Formula & Symmetry & Case & Functional & Equilibrium volume V_0 at the PBE+MBD level [Å³ per atom] & Exfoliation energy in PBE+MBD [meV/Å²] & measured \\
\hline
BN (boron nitride) & R3m & scheme: MBD, parts: layers & PBE+MBD & 8.92 & 21.8 & BN (F-43m): volume 5.91 Å³/atom (diffraction) \\